Calculations on Ag6AlF8 (space group P-3m1, #164) with DFT (r2SCAN) yield a formation energy of -1.72 eV/atom. With DFT (r2SCAN), we obtain for Cs2Cu3F8 (space group C2/m) a formation energy of -2.18 eV/atom. With MACE-MPA-0 (machine-learned potential), we obtain for CuSn4 (space group Ccce, #68) a formation energy of 0.03 eV/atom. Calculations on Ga2Hf5Os6 (space group I4/mmm, #139) with DFT (r2SCAN) yield a formation energy of -0.66 eV/atom. With DFT (r2SCAN), we obtain for Mg2TiSn (space group P4/mmm) a formation energy of -0.20 eV/atom. Calculations on Br6LaPuRb (space group P-31c, #163) with r2SCAN+U yield a formation energy of -2.09 eV/atom. Calculations on BKMgO3 (space group C2/c, #15) with SevenNet-0 (machine-learned potential) yield a formation energy of -2.42 eV/atom. With DFT (r2SCAN), we obtain for CuTe2Y (space group P3m1, #156) a formation energy of -1.06 eV/atom. Calculations on Pd4Zn4Zr3 (space group Immm, #71) (no spin) with DFT (r2SCAN) yield a formation energy of -0.48 eV/atom. Calculations on Au4ScSn (space group F-43m, #216) with DFT (r2SCAN) yield a formation energy of -0.24 eV/atom. With revPBE, we obtain for Ni3Ti-type Pd3Zr a formation energy of -0.81 eV/atom. Experiment gives Pd3Zr (P63/mmc) a formation enthalpy of -338 kJ/mol. With DFT (r2SCAN), we obtain for B2Ti3 (space group P4/mbm, #127) a formation energy of -0.64 eV/atom.